r2SCAN+U gives tetragonal perovskite potassium manganese trifluoride (I4/mcm) a volume of 15 Å³/atom. Measurements on KMnF3 (Pm-3m) find a volume of 14.70 Å³/atom (298 K, diffraction).
GGA-PBEsol gives rhombohedral BeMg3S2Te2 (R3m) a volume of 25 Å³/atom.
PET-OMat-S (machine-learned potential) gives cubic Pt7Ag (Fm-3m) a volume of 16 Å³/atom.
r²SCAN predicts that AlVO4 (I41/amd) has a volume of 11 Å³/atom.
r²SCAN predicts that trigonal Hf3Ti3CN2 (P31m) has a volume of 14 Å³/atom.
GGA-PBEsol gives rhombohedral NaRhS2 (R-3m) a volume of 17 Å³/atom.
r2SCAN+rVV10 predicts that monoclinic Na3PaGe2Te6 (C2/m) has a volume of 30 Å³/atom.
PET-MAD-S 1.6 (machine-learned potential) gives orthorhombic TiSiC2 (Pmc21) a volume of 11 Å³/atom.
r²SCAN gives hexagonal Li2As (P-62c) a volume of 16 Å³/atom.
r2SCAN+D3(BJ) gives triclinic Ta2AgBr12 (P-1) a volume of 30 Å³/atom.
PBE0 predicts that B20 ruthenium monosilicide has a volume of 13 Å³/atom.
r²SCAN gives orthorhombic Sr2YGaS5 (Cmc21) a volume of 24 Å³/atom.